| Crystal | Symmetry | Case | expt. | Functional | Remark | Atomic volume [A^3/atom] |
|---|---|---|---|---|---|---|
| La2AuSb4 | P-4m2 | - | - | r2SCAN+rVV10 | - | 28.8 |
| WMo2Ni2 | I4mm | -1.6% uniaxial strain along [001] | - | DFT (r2SCAN) | - | 13.5 |
| IrV$_2$O$_5$ | Pc | - | - | r2SCAN+U | - | 10.5 |
| CdHgZn$_2$Se$_4$ | Pm | - | - | PBEsol+D3(BJ) | - | 25.2 |
| indium(III) arsenate (InAsO$_4$) | I4$_1$/a | - | - | DFT (r2SCAN) | - | 10.9 |
| BeCd2SeTe2 | Imm2 | - | - | DFT (r2SCAN) | - | 28.5 |
| C4H7BrINSe2 | Cc | - | - | DFT (PBEsol) | - | 14.8 |
| Na2TaNb5O16 | P1 | - | - | SevenNet-0 (machine-learned potential) | - | 12.8 |
| B2 PdIn | - | - | - | PET-MAD-S 1.6 (machine-learned potential) | - | 17.6 |
| UCu$_2$Si$_2$ | I4/mmm | - | volume = 15.75 Å³/atom (diffraction) | DFT (r2SCAN) | - | 15.8 |
| MoSi$_2$O$_7$ | Cc | - | - | r2SCAN+U | - | 14.7 |
| CsHTe | P2$_1$/m | at 1 GPa | - | PBEsol+D3(BJ)-ATM+SOC | - | 28.8 |
| ZrNbGa$_4$ | F-43m | - | - | DFT (r2SCAN) | - | 16.2 |
| Ti$_2$PtAl | F-43m | - | - | DFT (r2SCAN) | - | 15.6 |
| Ca$_3$Pd$_2$ | R-3 | - | - | DFT (r2SCAN) | - | 25.9 |
| GdVOSe$_2$ | C2/m | - | - | DFT (r2SCAN) | - | 18.2 |
| K4TiSiF12 | P-3m1 | - | - | DFT (r2SCAN) | - | 13.8 |
| HfZrTa$_2$Si$_2$ | I4mm | - | - | DFT (r2SCAN) | - | 17.9 |
| Bi$_2$AsS$_2$ | C2/m | - | - | LAK | - | 28.7 |
| MgWRh$_2$ | P4/mmm | - | - | DFT (r2SCAN) | - | 14.8 |
| FePd$_2$PtNi$_4$ | Pmmm | - | - | DFT (PBEsol) | doubtful: it relaxed to a cell whose proportions differ from the given one's by over 8% | 12.3 |
| Zn$_2$OS | P2$_1$ | - | - | r2SCAN+rVV10 | - | 15.7 |
| Y3Mg3Pd2Ga | P-62m | - | - | DFT (r2SCAN) | - | 22.0 |
| AgSn$_4$Se$_8$ | R-3m | - | - | r2SCAN+rVV10 | - | 26.1 |